r2SCAN+U run on CrCoGeO6 [P4_2nm] finished: Vzz at the Co nucleus = 2.01 ×10²¹ V/m², asymmetry parameter of the electric field gradient at Co = 0.77, Co quadrupolar coupling magnitude = 20.4 MHz, highest pure quadrupole resonance frequency of cobalt = 4.10 MHz, Vzz at the Cr nucleus = -6.37 ×10²¹ V/m², asymmetry parameter of the electric field gradient at Cr = 0.88
DFT (r2SCAN) run on Sr2SnO4 [P42/ncm], (001) surface, ending in 2 O over 2 Sr, from the bulk band edges finished: surface electron affinity = 0.99 eV
HSE06+D3(BJ) run on C12H12N2Te2 [P-1], at 8 GPa finished: mean atomic volume = 8.5 Å³ per atom; vs lab value: C12H12N2Te2 (P-1) at ambient pressure: volume = 11.63 Å³/atom (93 K, diffraction)
r2SCAN+rVV10 run on Ir3Fe5 [Cmmm], (010) face finished: surface energy = 2.83 J/m^2
r2SCAN with HSE06 band edges run on Li8N2Se [I4_1md], Li-site vacancy, lattice site 4a (0 0 0.42), growth environment most favourable for its incorporation (remark: further charges may be stable) finished: E_form (EF at midgap) = 0.43 eV
r2SCAN+U run on Mn2CrO4 [C2/c] finished: band gap pressure coefficient = -4.7 meV/GPa, calculated V(dE_g/dV) = 0.81 eV, calculated hydrostatic deformation potential of the lowest direct gap (dE/d ln V) = 0.93 eV, logarithmic volume derivative of the magnetic moment = 0.20, inverse volume compressibility = 171 GPa
DFT (r2SCAN) run on Zr4MgSc2 [Cmmm] finished: density of states at the Fermi level = 1.19 per eV per atom
r2SCAN+U+rVV10 run on CoNiCsCl6 [P312] finished: E_hull = 93 meV/atom, ρ = 3.11 g/cc
r2SCANh run on Sn17Ti5Bi2O48 [P1] finished: calculated band gap = 2.07 eV
r2SCAN shifted to the HSE06 gap run on RuNpRhO6 [P-31c] finished: calculated absorption edge offset above Eg = 0.19 eV, direct absorption edge (α = 10 μm⁻¹) = 2.21 eV, direct absorption coefficient at 589 nm = 2.4 per μm, ideal solar cell efficiency for a 0.5 μm thick absorber with direct absorption only = 25.4 %
optB88-vdW run on SnRu [P6_3/mmc] finished: lowest zone-center optical phonon frequency (negative if imaginary) = 108.0 cm⁻¹
r2SCAN+rVV10 run on InAgCs2Cl6 double perovskite [Fm-3m] finished: Vzz at the Cs nucleus = 0.00 ×10²¹ V/m², Vzz at the Ag nucleus = 0.00 ×10²¹ V/m², Vzz at the In nucleus = 0.00 ×10²¹ V/m², Vzz at the Cl nucleus = 14.0 ×10²¹ V/m², asymmetry parameter of the electric field gradient at Cl = 0.00, Cl quadrupolar coupling magnitude = 27.8 MHz
r2SCAN + spin-orbit coupling run on Zr4CaO9 [C2/m], positive charge carriers (holes) finished: thermopower at room temperature for a doping level of 1e+18 cm⁻³ = 587 uV/K, thermopower at room temperature for a doping level of 1e+19 cm⁻³ = 389 uV/K, thermopower at room temperature for a doping level of 1e+20 cm⁻³ = 200 uV/K, thermopower at room temperature for a doping level of 1e+21 cm⁻³ = 95 uV/K
DFT (r2SCAN) run on BiSn2La5 [I4/mcm] finished: net magnetization = 0.16 T, Fermi-level spin polarization = 58 %
r2SCAN+SOC run on Ga2AuZnBa [Imm2] finished: mean atomic volume = 22.3 Å³ per atom
r2SCAN+rVV10 run on MoSTe on PtTeSe (remark: unreliable, as it has next to no gap) finished: E_bind = 16.7 meV/Å², interface spacing = 3.63 angstrom